We ran HSEsol on Cu2 S5 Si2 (P1, triclinic) and found that its volume is 18.1 Å³/atom. We ran r2SCAN on Ge1 Hg1 Se4 Tl2 (I-42m, tetragonal) and found that its volume is 28.0 Å³/atom. We ran r2SCAN on Na1 Rh2 Si2 (I4/mmm, tetragonal) and found that its volume is 16.1 Å³/atom. We ran r2SCAN on Au3 Bi1 S3 (R3c, rhombohedral) and found that its volume is 23.3 Å³/atom. When Al3 La1 Pd2 (P6/mmm, hexagonal) is calculated with r2SCAN+rVV10, the volume is 18.4 Å³/atom. As measured, Al3 La1 Pd2 (P6/mmm) has a volume of 18.51 Å³/atom (diffraction). We ran r2SCAN on Hf1 O4 Sr2 (Pbca, orthorhombic) and found that its volume is 15.2 Å³/atom. When KYZnTe3 (Cmcm) is calculated with r2SCAN+rVV10, the volume is 32.4 Å³/atom. We ran r2SCAN on Co1 H7 Mg2 (Fm-3m, cubic) and found that its volume is 6.5 Å³/atom. When B2 YZn is calculated with PBEsol, the volume is 21.8 Å³/atom. When it is measured, the volume is 22.56 Å³/atom (diffraction). We ran PET-OMat-S (machine-learned potential) on LaB6 (Pm-3m) (-1.6% biaxial strain in the (001) plane) and found that its volume is 9.9 Å³/atom. As measured, unstrained LaB6 (Pm-3m) has a volume of 10.26 Å³/atom (diffraction). We ran MACE-MPA-0 (machine-learned potential) on Co1 Nb1 (Pm-3m, cubic) (under uniaxial strain of +0.5% in the [111] direction) and found that its volume is 14.6 Å³/atom. We ran r2SCAN on F6 Ga1 In2 Na1 (Fm-3m, cubic) and found that its volume is 14.8 Å³/atom. When Al1 Cu1 I4 (P-43m, cubic) is calculated with r2SCAN+rVV10, the volume is 35.4 Å³/atom. When B3 O6 Sb1 (C2, monoclinic) is calculated with r2SCAN+rVV10, the volume is 10.7 Å³/atom. When Cu3 Mn1 (Pm-3m, cubic) is calculated with r2SCAN, the volume is 12.4 Å³/atom. We ran r2SCAN on ZrS (P4/nmm) and found that its volume is 18.0 Å³/atom. As measured, it has a volume of 19.88 Å³/atom (diffraction). We ran r2SCAN on Mn1 Sb4 Ti1 (I422, tetragonal) and found that its volume is 21.8 Å³/atom. We ran r2SCAN on Ge1 Pt2 Sc1 (P63/mmc, hexagonal) and found that its volume is 17.0 Å³/atom. We ran PBE on Ba2La3Ni3Si4 (P-62m) and found that its volume is 25.0 Å³/atom. We ran r2SCAN+D4 on La2CI2 (R-3m) and found that its volume is 32.0 Å³/atom. When N1 Na1 O3 (Cc, monoclinic) is calculated with r2SCAN, the volume is 12.6 Å³/atom. When N1 Na1 O3 (R-3c) is measured, the volume is 12.69 Å³/atom (diffraction). When BaAgGe3 (I4mm) is calculated with r2SCAN, the volume is 23.1 Å³/atom. We ran r2SCAN on Ca2 F7 Lu1 (C2/c, monoclinic) and found that its volume is 12.4 Å³/atom. When Cu1 Mn3 Ti4 (Im-3m, cubic) is calculated with r2SCAN, the volume is 13.8 Å³/atom. When BaPtGe3 (I4mm) is calculated with r2SCAN, the volume is 21.7 Å³/atom. Measurements on it find a volume of 21.31 Å³/atom (293 K, diffraction). We ran PBEsol on Cu3 Hg4 In1 Pd2 (P4/mmm, tetragonal) and found that its volume is 16.3 Å³/atom. We ran r2SCAN on Au2 Ca1 (Imma, orthorhombic) and found that its volume is 22.4 Å³/atom. In the lab, Au2 Ca1 (Imma) shows a volume of 21.88 Å³/atom (diffraction). We ran r2SCAN+rVV10 on Br10 Pt1 Sc6 (P-1, triclinic) and found that its volume is 26.7 Å³/atom. We ran r2SCAN on BaSrMg7Pt (P4mm) and found that its volume is 28.3 Å³/atom. We ran rev-vdW-DF2 on SiC (P-6m2) and found that its volume is 13.8 Å³/atom. When SiC (R3m) is measured, the volume is 10.36 Å³/atom (diffraction). When ordered Zn0.5Cd0.5Te (P-4m2, tetragonal) is calculated with LDA, the volume is 30.0 Å³/atom. We ran PBEsol on Be2 C1 (Fm-3m, cubic) (biaxial ε_∥ = -1.5%, (001) plane) and found that its volume is 6.5 Å³/atom. Experimentally, unstrained Be2 C1 (Fm-3m) has a volume of 6.77 Å³/atom (diffraction).